DFT results

At the rVV10 level, zircon-type thulium phosphate shows a formation energy from the elements of -3.17 eV per atom. When it is measured, the formation enthalpy is -1965 kJ/mol (powder, 298.15 K, oxide-melt solution calorimetry).